Calculated properties

Q: What does DFT-r2SCAN give for a ScPd/InAlAs₂(110) stack?
A: The interface energy is -0.03 J/m².

Q: What does r2SCAN+rVV10 give for Rb₂AuBr (Cmcm)?
A: The volume is 38 Å³/atom.

Experiment gives BP (F-43m) a cohesive energy of 229 kcal/mol (four-coordinate structure). Experiment gives BP (cubic, F-43m) a density of 2.97 g/cm³.
Q: What does DFT-r2SCAN give for wurtzite boron monophosphide?
A: The density is 2.97 g/cm³, the energy above competing phases is 14 meV/atom and the cohesive energy is 5.26 eV/atom.

Q: What does DFT-HSE06 give for Pb2O3 (R-3c)?
A: The calculated band gap is 1.3 eV.

Q: What does DFT-r2SCAN give for LuNiGe (Pnma)?
A: The permittivity at 633 nm (ε1) is 3.1 and the permittivity at 633 nm (ε2) is 18.

Q: What does r2SCAN+rVV10 give for PdIn₄Bi₃Sb (P4̄3m)?
A: The formation energy is 0.0 eV/atom.

Task: estimate the DFT-r2SCAN result for the Al–Ti complex (Al_Ga–Ti_Ga) in β-gallium sesquioxide.
Answer: binding energy (positive if they attract) (Al_Ga(0) + Ti_Ga(+1) → Al_Ga–Ti_Ga(+1)) 0.01 eV and binding energy (positive if they attract) (Al_Ga(0) + Ti_Ga(0) → Al_Ga–Ti_Ga(0)) 0.03 eV

Task: estimate the DFT-r2SCAN result for Ba₄Ir₃NbO₁₂ (R3̄m).
Answer: mean electron effective mass 0.71 m_e

Task: estimate the DFT-r2SCAN result for D019 Mn₃Ga (P6₃/mmc).
Answer: field gradient Vzz (Mn) -1.47 ×10²¹ V/m², field gradient's asymmetry (Mn) 0.31, quadrupole coupling size (Mn) 11.8 MHz, highest NQR line (Mn) 3.46 MHz, field gradient Vzz (Ga) -0.90 ×10²¹ V/m² and field gradient's asymmetry (Ga) 0.81

When Ga2S3 (Cc) is measured, the bulk modulus is 47 GPa (powder, high-pressure X-ray diffraction).
Task: estimate the r2SCAN+rVV10 result for Ga₂S₃ (digallium trisulfide) (Cm).
Answer: bulk modulus 29 GPa

Task: estimate the DFT-r2SCAN result for CsLiY2O4 (Cmcm).
Answer: electron density of states mass 0.78 m_e, effective density of conduction states at 300 K 1.7e+19 per cm³, distance to the next conduction band 0.21 eV, hole mass 5.5 m_e, hole density of states mass 13 m_e and effective density of valence states at 300 K 1.1e+21 per cm³

Q: What does DFT-r2SCAN give for CoSnSb (Pmn2₁)?
A: The states at the Fermi level per eV per atom of its element (Co 3d) is 0.47, the states at the Fermi level per eV per atom of its element (Sn 5s) is 0.029, the states at the Fermi level per eV per atom of its element (Sn 5p) is 0.36, the states at the Fermi level per eV per atom of its element (Sb 5s) is 0.025 and the states at the Fermi level per eV per atom of its element (Sb 5p) is 0.42.

Q: What does DFT-PBEsol give for CaMgAg₄In₂ (C2/m)?
A: The density of states within about 0.4 eV of the Fermi level is 0.336 states/eV per atom.

Task: estimate the DFT-r2SCAN result for an indium bismuthide/AlGaN₂(0001) stack.
Answer: interface energy 1.28 J/m²

Task: estimate the DFT-r2SCAN result for CrFe₃P₄ (Pm).
Answer: mean Bader charge (Cr) 0.91 e, mean Bader charge (Fe) 0.43 e and mean Bader charge (P) -0.55 e

Task: estimate the r2SCAN with HSE06 band edges result for Mg vacancy in Bi2MgO4 (C2/m) (in the growth that favours it most).
Answer: formation energy with Fermi level in mid gap 1.12 eV

Task: estimate the DFT-r2SCAN result for LuYO₃ (P2₁/m).
Answer: lattice constant a 5.430 Å, lattice constant b 3.702 Å, lattice constant c 8.042 Å, density 6.443 g/cm³, mean distance to the nearest neighbour 2.165 Å and β of the conventional cell 96.11 °

Q: What does DFT-r2SCAN give for Zr4Si2CN (P-3m1) (-2.25% biaxial strain in the (0001) plane, other dimensions held)?
A: The lowest optical phonon at the zone centre (negative if imaginary) is 91.44 cm⁻¹.

Q: What does DFT-r2SCAN give for ZrCuIn (P6̄2m)?
A: The resistivity times mean free path along worst axis is 55.7 ×10⁻¹⁶ Ω m².

Q: What does DFT-r2SCAN give for Y3CrC3 (Cmcm) (remark: metallic, and in good metals electrons carry most of the heat)?
A: The bulk over shear modulus is 1.78, the longitudinal sound speed is 6.48 km/s, the transverse sound speed is 3.67 km/s, the mean sound speed is 4.08 km/s, the Debye temperature is 480 K and the minimum lattice thermal conductivity is 1.2 W/(m K).

Task: estimate the PET-OMAD-S (machine-learned potential) result for Ge₃SnSeTe₃ (P4/mmm).
Answer: volume 26 Å³/atom

Task: estimate the a dielectric-dependent hybrid + spin-orbit coupling result for the β-Ga₂O₃/β-In₀.₅Al₁.₅O₃ heterojunction on β-Ga₂O₃(2̄01).
Answer: electron barrier from the first layer into the second 1.01 eV, calculated first layer's gap 5.05 eV and calculated second layer's gap 6.11 eV

Q: What does DFT-r2SCAN give for Sc₂PSe (C2/m)?
A: The density of states within about 0.4 eV of the Fermi level is 0.387 states/eV per atom and the highest zone-centre vibration of the computed cell is 300.1 cm⁻¹.

Q: What does DFT-r2SCAN give for MgNiIn (P2₁/m)?
A: The mean Bader charge (Mg) is 1.47 e, the mean Bader charge (Ni) is -1.33 e and the mean Bader charge (In) is -0.15 e.